Computed values

According to r2SCAN meta-GGA, tetragonal Fe5IrSi2 (space group P-4m2, no. 115) has a ρ of 9.40 g cm⁻³.

At the r2SCAN meta-GGA level, tetragonal AuAgIn4 (space group P4/mmm, no. 123) shows a lattice parameter a of 4.638 Å, a unit cell dimension c of 6.643 Å, a ρ of 8.878 g cm⁻³, an avg. NN distance rNN of 2.850 Å and an average bond length from In to its 4 closest atoms of 2.853 Å.

According to r2SCAN+rVV10, monoclinic NiC2N2Se2 (space group C2/m, no. 12) has a ρ of 3.692 g cm⁻³, an avg. NN distance rNN of 1.454 Å, a lattice parameter a of 10.64 Å, a cell length b of 3.763 Å, a unit cell dimension c of 6.160 Å and a conventional unit cell angle β of 101.5 degrees.

According to HSE06 hybrid DFT, orthorhombic Ru2RhAgAl6 (space group Amm2, no. 38) has a heat of formation of -0.73 eV/atom.

According to HSE06 + SOC, orthorhombic TiRuGe (space group Ima2, no. 46) has a Seebeck tensor component Saa at 300 K without doping of 2 μV K⁻¹, a Seebeck tensor component Saa at 600 K without doping of -4 μV K⁻¹, a Seebeck tensor component Saa at 900 K without doping of -16 μV K⁻¹, a Seebeck coefficient Sb of the undoped material at 300 K of 1 μV K⁻¹, a Seebeck coefficient Sb of the undoped material at 600 K of -1 μV K⁻¹ and a Seebeck coefficient Sb of the undoped material at 900 K of -4 μV K⁻¹.

According to r2SCAN meta-GGA, rhombohedral LiZn2Ta2F15 (space group R-3c, no. 167) has a ρ of 4.78 g cm⁻³, an energy relative to the most stable decomposition products of 32 meV atom⁻¹ and a cohesive energy of the solid of 4.88 eV/atom.

According to r2SCAN+rVV10, Lu6IrBr10 (space group P-1) has a me* (25° from [10−1]) of 2.2 m0, an electron effective mass at 18° from the b axis of 2.9 m0 and a me* (17° from [111]) of 8.8 m0.

At the HSE06 hybrid DFT level, InAs shows a theoretical E_gap of 0.43 eV. Measurements on InAs (F-43m) find a band gap of 0.36 eV.

According to r2SCAN+U, monoclinic VSb3(PO4)4 (space group Pm, no. 6) has a Js of 0.072 T.

According to DFT (PBEsol), tetragonal TlS (space group I4/mcm, no. 140) has an atomic volume of 25.3 Å3/atom. Experimentally, it has a volume of 25.76 Å³/atom (diffraction).

According to strained cells' levels (r2SCAN, without spin-orbit coupling), defect chalcopyrite CdIn2Te4 (space group I-4) has an electron deformation potential of 2.7 eV.

At the r2SCAN+rVV10 level, tetragonal AgZnTe2 (space group I-42d, no. 122) (at a temperature of 300 K) shows a median mean free path Λ of thermal energy carriers of 32 nm, a median phonon group velocity (heat-carrying modes) of 1.3 km/s and a median lifetime of heat-carrying phonons of 23 ps.

At the r2SCAN+rVV10 shifted to the HSE06 gap level, monoclinic C4H10INO (space group P2_1/c, no. 14) shows a n (λ = 589 nm, E at 5° to c) of 1.72, a nb(589 nm) of 1.72 and a refractive index at 589 nm nearly normal to the bc plane of 1.76.

According to r2SCAN meta-GGA, cubic Fe2MnGa (space group F-43m, no. 216) has an atomic volume of 12.6 Å3/atom.

According to WC, MgYAlPb2 (space group P3m1) has a theoretical E_gap of 0.00 eV.

According to DFT (PBEsol), the (010) monoclinic InGaAl3As5 surface (space group Cm, no. 8) (4.1 Å thick) has a CBM depth below vacuum of 3.74 eV.

At the r2SCAN+rVV10 level, tetragonal Ba2MnPt3Sb4 (space group P-4m2, no. 115) shows an occupation n_5s per Sb atom of 1.7, a centroid of the occupied Sb 5s PDOS (EF = 0) of -9.72 eV, an occupation n_5p per Sb atom of 3.8 and a centroid of the occupied Sb 5p PDOS (EF = 0) of -3.45 eV.

At the r2SCAN+rVV10 level, tetragonal MnPo (space group P4/nmm, no. 129) shows a modulus of elasticity in shear of 13 GPa and a Young's modulus (Y) of 31 GPa.

At the r2SCAN meta-GGA level, the (113) surface of Mg15HgIn4 (space group P4/mmm) shows a vacuum work function of 3.79 eV.

At the r2SCAN meta-GGA level, monoclinic Zr2Ti2C3 (space group C2/m, no. 12) shows a vibrational contribution to the free energy at 50 K of 70 meV atom⁻¹, a vibrational contribution to the free energy at 100 K of 69 meV atom⁻¹, a vibrational contribution to the free energy at 200 K of 62 meV atom⁻¹, a vibrational contribution to the free energy at 298 K of 48 meV atom⁻¹, a vibrational contribution to the free energy at 600 K of -29 meV atom⁻¹ and a vibrational contribution to the free energy at 1000 K of -187 meV atom⁻¹.

At the r2SCAN meta-GGA level, hexagonal InTa3S6 (space group P6_3/mcm, no. 193) shows an average QTAIM charge of In of 0.81 e, an average QTAIM charge of Ta of 1.79 e and an average QTAIM charge of S of -1.03 e.

According to PET-MAD-S 1.6 (machine-learned potential), thortveitite (Sc2Si2O7) (space group C2/m) (at 7.5 GPa) has an atomic volume of 11.0 Å3/atom. Measurements on Sc2Si2O7 (C2/m) at ambient pressure find a volume of 11.47 Å³/atom (diffraction).

According to r2SCAN+rVV10, monoclinic NaTl2InCl6 (space group P2_1/c, no. 14) has an average QTAIM charge of Na of 0.88 e, an average QTAIM charge of Tl of 0.78 e, an average QTAIM charge of In of 1.76 e and an average QTAIM charge of Cl of -0.70 e.

At the MS-PBEl level, tetragonal SrRhGa6 (space group P4/mmm, no. 123) shows a DOS near EF (about ±0.2 eV) of 0.321 states/eV per atom.